Calculated properties

Compound; Space group; System; Functional; Remark; Result; experimental value
Mg2(SeO3)F2; #62; hydrogen interstitial (H(i)); r2SCAN with HSE06 band edges; -; "zero phonon line (electron capture at charge +1) 3.65 eV; relaxation energy (electron capture at charge +1) 2.15 eV; mean phonon energy (electron capture at charge +1) 63 meV; lower bound on the Huang Rhys factor (electron capture at charge +1) 34.0; classical barrier to nonradiative capture (electron capture at charge +1) 0.26 eV; emission peak if radiative (electron capture at charge +1) 1.49 eV"; -
GeSiO4; P21/c; (001) surface, 9.4 Å film; rev-vdW-DF2; doubtful: it includes the strain energy of another functional's geometry; surface energy 1.96 J/m2; -
CuSb3(PO4)6; #146; -; r2SCAN; -; "sizes of spin moments (with spin-orbit coupling, Cu) 1.15 μB; net spin moment (with spin-orbit coupling) 2.00 μB per formula unit"; -
hafnium tungsten carbide (HfW2C3); #164; -; BEEF-vdW; -; formation energy -0.22 eV/atom; -
ZnSe2O5; Pbcn; -; r2SCAN; -; "bulk over shear modulus 2.25; longitudinal sound speed 4.87 km/s; transverse sound speed 2.57 km/s; mean sound speed 2.87 km/s; Debye temperature 360 K; minimum lattice thermal conductivity 0.99 W/(m K)"; -
CsLaFeZr6Cl18; #163; Fe-57 Moessbauer spectrometry; r2SCAN+rVV10; -; "isomer shift against α-iron (Fe) -1.09 mm/s; quadrupole splitting (Fe) -0.01 mm/s; field gradient Vzz (Fe) -0.082 ×10²¹ V/m²; field gradient's asymmetry (Fe) 0.00"; -
Ba5Bi2; C2/c; -; r2SCAN+rVV10; -; "mean Bader basin volume (Ba) 44.1 Å³; mean Bader basin volume (Bi) 61.0 Å³"; -
Sc4Mg3In2 intermetallic; #164; -; r2SCAN; -; "absorption of a small sphere in water (400 to 700 nm) 22 μm²/μm³; absorption of a small sphere in water (700 to 1350 nm) 5.0 μm²/μm³"; -
monoclinic PrSc3(BO3)4; -; T/K = 600; r2SCAN; -; "cubic forces at classical thermal displacements percent of harmonic 19; four phonon percent of heat carrying phonons scattering 29; tunnelling percent of conductivity 47"; -
vanadium nickel silicide (VNi2Si2); #139; constrained to the TaNi2Si2 lattice; PBEsol; without LO-TO splitting; highest zone-center phonon frequency 569 cm-1; -
bismuth iron oxide (BiFeO3); #15; -; r2SCAN; -; "Curie temperature 596 K; mean field temperature 820 K; Curie Weiss temperature -801 K; magnon bandwidth 97 meV"; BiFeO3 (R3c): highest magnon energy 72.5 meV (at 5 K, by inelastic neutron scattering, on co-aligned single crystals)
silver aluminum sulfide (101) (I-42d) deposited on cadmium tin phosphide (100) (I-42d); -; -; r2SCAN+rVV10; -; "work of separation 0.705 J/m²; shortest distance across 2.12 Å; interface dipole 0.304 eV"; -